Computed values

With PBEsol, we obtain for RuMo₃N₄ in P-6m2, #187 a lowest q = 0 optical phonon frequency ν_opt (minus sign if imaginary) of -194.4 1/cm.
With r²SCAN, we obtain for TlV₂O₅ in Cc, #9 a volume of 16.3 Å3/atom.
With r²SCAN+rVV10, we obtain for AgMn2InTe4 in I-42m a volume of 32.0 Å3/atom.
With r²SCAN+U, we obtain for NiRuO₂(OH)₂ in Fdd2, #43 a maximum local magnetic moment of 1.65 μ_B, a magnetization of 0.00 T and an energy change from FM to the most stable non-FM ordering of -77 meV per magnetic atom.
Calculations on IrPd in P4/mmm, #123 (superlattice with a 1 + 1 repeat) with LDA (VWN) yield an average DOS within approximately ±0.4 eV of the Fermi level of 1.291 states/eV per atom, a Drude ħω_p (rms average over x, y and z) of 7.716 eV, a free-carrier plasma energy in the ab plane of 7.786 eV, a Drude plasma energy ħω_p along the c axis of 7.573 eV, a direction-averaged resistivity scaling figure of merit (ρ_0λ) of 4.803 10⁻¹⁶ Ω m² and a ρλ figure of merit for basal-plane transport of 4.882 10⁻¹⁶ Ω m².
With r²SCAN, we obtain for Ca₄FeO₅ in R-3m, #166 a calculated VBM–CBM gap of 1.06 eV.
Calculations on a sheet of InS in P63/mmc (3 layers) with PET-OMAD-S+D3(BJ) (machine-learned potential) yield a cleavage energy of 0.48 J/m².
In the lab, unstrained Li2S (Fm-3m) shows a highest zone-centre phonon of 373 cm⁻¹ (powder, Raman spectroscopy). With PET-OMAD-S (machine-learned potential), we obtain for antifluorite dilithium sulfide (+1.5% [110]/[001] shear strain) (remark: without LO-TO splitting) an ω_max(Γ) of 382 1/cm.
Measurements on Ag2MoO4 (Fd-3m) find an optical gap of 3.38 eV (the highest of five samples, the lowest being 3.30 eV, at an unstated temperature, by diffuse reflectance, on a powder). Calculations on β-silver orthomolybdate with HSE06 yield a calculated smallest valence-to-conduction band separation at the same k-point of 3.59 eV.
Calculations on Na₄Cd₃ZnF₁₂ in R3, #146 with r²SCAN, an upper bound yield an energy gain from the polar distortion of 11.0 meV per atom.
Calculations on NaAgAl₂S₄ in I-4, #82 with r²SCAN yield a mass density of 2.96 g/cc and a cohesive energy (E_coh) of 4.03 eV per atom.
With PBE, we obtain for LiCo₃B₂ in P6/mmm, #191 an enthalpy of formation of -0.18 eV per atom.
With r²SCAN, we obtain for PdGe₂ in Pa-3, #205 a volume of 18.6 Å3/atom.
With PBE, we obtain for Bi substituting for Ge (site 2 of 2) in SnGeSiN4 in Pm (1 in 4) (remark: doubtful: it includes the strain energy of another functional's geometry) a substitutional energy of 2.81 eV.
Calculations on T2-MgAl₂C₂ with HSE06 yield a calculated VBM–CBM gap of 2.53 eV.
Calculations on a NiPt(11-20) slab in R-3m, #166 (film 5.4 angstroms in thickness) with SevenNet-0 (machine-learned potential) yield a surface energy σ of 2.07 J/m².